## Ni2Pd6Te (I4/mmm)
r²SCAN results
volume: 15.2 Å³ per atom

## AgAlTe2 (Pna21)
HSE results
computed band gap: 2.19 eV
lab value: AgAlTe2 (I-42d): band gap 2.3 eV

## FeNiTi2 (P4/mmm)
r²SCAN results
states at the Fermi level per eV per atom of its element (Ti 3d): 0.94
states at the Fermi level per eV per atom of its element (Fe 3d): 0.45
states at the Fermi level per eV per atom of its element (Ni 3d): 0.73

## LuY3O6 (C2), at 300 K
r²SCAN results
lattice thermal conductivity (a): 10 W/(m K)
lattice thermal conductivity (b): 9.8 W/(m K)
lattice thermal conductivity (c): 9.9 W/(m K)

## Bi6CaLa (P4/mmm)
r²SCAN+rVV10 results
states at the Fermi level per eV per atom of its element (Ca 3d): 0.19
states at the Fermi level per eV per atom of its element (La 5d): 0.43
states at the Fermi level per eV per atom of its element (La 4f): 0.19
states at the Fermi level per eV per atom of its element (Bi 6s): 0.031
states at the Fermi level per eV per atom of its element (Bi 6p): 0.45

## Fe2GaMn (Immm)
r²SCAN results
electrons per atom (filled shells, Ga 4p): 2.8
band centre from the Fermi level (filled shells, Ga 4p): -3.66 eV

## K8Tl10Zn (P4/nnc)
r²SCAN results
mean Bader charge (K): 0.73 e
mean Bader charge (Zn): -0.05 e
mean Bader charge (Tl): -0.58 e

## pseudowollastonite-type NO2SiY (C2/c), Zr-for-Y substitution, Wyckoff 4e, fractional coordinates (0, 0.01, 0.25), defect formation energy minimized over allowed chemical potentials
r²SCAN with HSE06 band edges results
remark: By its imaginary polar vibration the perfect crystal would distort at 0 K, and these numbers are for the undistorted form
formation energy with Fermi level in mid gap: 0.35 eV